DFT results

Compound; Symmetry; Case; Functional; Estimated Stokes shift of Ce³⁺ [eV]; Estimated width of each of Ce³⁺'s two emission bands at 300 K [meV]
SrGeO3; P-1; -; an estimate of Ce³⁺'s light (r2SCAN+U ΔSCF and a learned potential's force constants); 0.40; 258
cubic YAlO3 (yttrium monoaluminate); Ia-3; site: Y1; an estimate of Ce³⁺'s light (r2SCAN+U ΔSCF and a learned potential's force constants); 0.30; 236
monoclinic AlSrLiN2; P21/c; -; an estimate of Ce³⁺'s light (PBEsol ΔSCF and a learned potential's force constants); 0.22; 197
monoclinic AcNaN2H2; Cm; -; an estimate of Ce³⁺'s light (r2SCAN+U ΔSCF and a learned potential's force constants); 0.45; 284
tetragonal Lu2OCl4; P42/n; -; an estimate of Ce³⁺'s light (r2SCAN+U ΔSCF and a learned potential's force constants); 0.17; 161